First-principles data

* CsBe2InF8 (C2/m): r2SCAN m*_DOS (electrons) 0.92 m₀, effective density of states for electrons at T = 300 K 2.2e+19 cm⁻³, ΔE to next CB 2.52 eV, effective hole mass 19 m₀, mh* (DOS) 25 m₀, effective density of states in the valence band at 300 K 3.1e+21 cm⁻³
* Ti3PtN (Pm-3m): r2SCAN reflectance at 450 nm 44 %, reflectance at 550 nm 53 %, reflectance at 633 nm 56 %, reflectance at 650 nm 55 %
* MgSnAsP (I212121), at T = 300 K: r2SCAN+rVV10 median phonon mean free path for heat conduction 200 nm, median phonon group velocity (heat-carrying modes) 2.4 km s⁻¹, median phonon scattering time for heat-carrying modes 83 ps
* BaMg5Sb4 (P-3m1): r2SCAN+rVV10 bulk modulus B0 44 GPa
* Rb3TaCO8 (Cm): mTASK calculated minimum direct energy gap 5.842 eV
* CdAl2SeS3 (P1), at T = 300 K: r2SCAN κph 6.4 W m⁻¹ K⁻¹, lattice thermal conductivity without isotope scattering 6.5 W m⁻¹ K⁻¹, lattice thermal conductivity at a crystallite size of 100 nm 2.8 W m⁻¹ K⁻¹, phonon thermal diffusivity Dph 4.1 mm²/s, isochoric heat capacity per unit volume 1.54 MJ/(m³ K), anharmonic phonon linewidth as a percentage of phonon frequency (weighted by heat capacity) 1.3
* C3H20N4O10 (Fmm2), at 1 gigapascals: r2SCAN+D3(BJ) average volume per atom 7.5 Å^3/atom [measured: C3H20N4O10 (Fmm2) at ambient pressure: volume = 8.10 Å³/atom (diffraction)]
* Ta3Co2 (I4/mmm): MACE-MPA-0 (machine-learned potential) lowest optical phonon frequency at Γ (imaginary shown as negative) 79.91 cm^-1
* CsLiNbF6 (P312): r2SCAN net magnetization 0.071 T
* a-AlNbOx (Al:Nb = 79:21): r2SCAN+rVV10 (remark: a learned potential made the glass) constant-volume specific heat (harmonic approximation, 500 K) 0.836 J g⁻¹ K⁻¹, constant-volume specific heat (harmonic approximation, 600 K) 0.877 J g⁻¹ K⁻¹
* SiSe2 (I-42d): r2SCAN calculated band gap 2.85 eV [measured: SiSe2 (phase not stated): band gap = 2.4 eV]
* CrRh6Sn (P4/mmm): r2SCAN ΔEf -0.21 eV atom⁻¹